Q: What unit cell volume has been measured for NaFeAs (anti-PbFCl structure, P4/nmm, Z = 2, Na-deficient)?
A: 109.8 Å³, or 18.30 Å³ per atom.

Task: give the experimental result for Cs2MgCl4 (Pnma, Z = 4, diffraction).
Answer: unit cell volume 972.2 Å³, or 34.72 Å³ per atom

Task: give the experimental result for CsNiCl3 (hexagonal, P63/mmc, 10 atoms per cell).
Answer: unit cell volume 264.7 Å³, or 26.47 Å³ per atom

Task: give the experimental result for H5C5BrN2 (P21/c, 52 atoms per cell, 173 K, diffraction).
Answer: unit cell volume 591 Å³, or 11.37 Å³ per atom

Q: What unit cell volume has been measured for UBC (Cmcm, 12 atoms per cell, 295 K)?
A: 144.2 Å³, or 12.02 Å³ per atom.

Task: give the experimental result for Th2CH2 (hexagonal, P-3m1, 5 atoms per cell).
Answer: unit cell volume 79.47 Å³, or 15.89 Å³ per atom

Task: give the experimental result for Rh2NiSn (L2_1 Heusler, Fm-3m, Z = 4, 293 K).
Answer: unit cell volume 231 Å³, or 14.44 Å³ per atom

Task: give the experimental result for Mn2TiO4 (spinel, Fd-3m, Z = 8).
Answer: unit cell volume 652.8 Å³, or 11.66 Å³ per atom

Task: give the experimental result for MgHg2 (I4/mmm, Z = 2, diffraction).
Answer: unit cell volume 129.6 Å³, or 21.60 Å³ per atom

Q: What unit cell volume has been measured for Si3Bi4O12 (I-43d, 76 atoms per cell, diffraction)?
A: 1086 Å³, or 14.28 Å³ per atom.

Task: give the experimental result for C5H4ClNO (Cc, Z = 8, 93 K, diffraction).
Answer: unit cell volume 1027 Å³, or 10.69 Å³ per atom

Q: What unit cell volume has been measured for BaTeO3 (Pnma, Z = 12, diffraction)?
A: 1119 Å³, or 18.65 Å³ per atom.

Task: give the experimental result for Ti4AlN3 (P63/mmc, 16 atoms per cell, Rietveld refinement of neutron and X-ray powder diffraction).
Answer: unit cell volume 180.7 Å³, or 11.29 Å³ per atom

Task: give the experimental result for C15H8Cl4O (P1, Z = 1, 296 K, diffraction).
Answer: unit cell volume 355.9 Å³, or 12.71 Å³ per atom

Q: What unit cell volume has been measured for CsMnCl3 (CsMnCl3-I, rhombohedral, R-3m, hexagonal axes, Z = 9, single crystal, X-ray diffraction)?
A: 1257 Å³, or 27.94 Å³ per atom.

Q: What unit cell volume has been measured for Na2TiSi4H4O13 (P21/c, 48 atoms per cell, diffraction)?
A: 532.5 Å³, or 11.09 Å³ per atom.

Task: give the experimental result for Rb3Sb (Na3As type, P63/mmc, 8 atoms per cell).
Answer: unit cell volume 382.7 Å³, or 47.84 Å³ per atom

Q: What unit cell volume has been measured for C7H5ClNO (P-1, Z = 2, 296 K, diffraction)?
A: 328.4 Å³, or 10.95 Å³ per atom.

Q: What unit cell volume has been measured for Nd (h.c.p. (c = 11.799 A), below 862 C, P63/mmc, 4 atoms per cell, 298 K)?
A: 136.7 Å³, or 34.18 Å³ per atom.

Task: give the experimental result for SiO2 (α-cristobalite, P41212, 12 atoms per cell).
Answer: unit cell volume 171.3 Å³, or 14.27 Å³ per atom

Task: give the experimental result for Sr (γ, cI2, Im-3m, 2 atoms per cell).
Answer: unit cell volume 114.1 Å³, or 57.04 Å³ per atom

Q: What unit cell volume has been measured for K3Na(CrO4)2 (P-3m1, 14 atoms per cell)?
A: 223.6 Å³, or 15.97 Å³ per atom.

Task: give the experimental result for AlH4C4Br3N2 (C2/c, 56 atoms per cell, 123 K, diffraction).
Answer: unit cell volume 861.8 Å³, or 15.39 Å³ per atom

Task: give the experimental result for Ba4TiAs4 (P-43n, Z = 8, diffraction).
Answer: unit cell volume 2443 Å³, or 33.94 Å³ per atom

Q: What unit cell volume has been measured for Ba2MgWO6 (Fm-3m, Z = 4)?
A: 531.1 Å³, or 13.28 Å³ per atom.

Task: give the experimental result for C19H16N2OS (P1, Z = 1, 100 K, diffraction).
Answer: unit cell volume 388.8 Å³, or 9.97 Å³ per atom

Q: What unit cell volume has been measured for GeS (orthorhombic layered, Pnma, 8 atoms per cell, single crystal, 300 K, single-crystal XRD)?
A: 164.5 Å³, or 20.57 Å³ per atom.

Q: What unit cell volume has been measured for ScCuS2 (P3m1, Z = 1, diffraction)?
A: 73.6 Å³, or 18.40 Å³ per atom.

Task: give the experimental result for Rb2PaF7 (C2/c, Z = 4, 100 K, diffraction).
Answer: unit cell volume 654 Å³, or 16.35 Å³ per atom

Q: What unit cell volume has been measured for IrTe2 (Pa-3, Z = 4, powder)?
A: 266.1 Å³, or 22.17 Å³ per atom.

Q: What unit cell volume has been measured for Cu2ZnSnSe4 (I-4, Z = 2, powder, XRD)?
A: 369.3 Å³, or 23.08 Å³ per atom.

Q: What unit cell volume has been measured for Sr5Sb3 (Mn5Si3 type, P63/mcm, Z = 2)?
A: 579.6 Å³, or 36.23 Å³ per atom.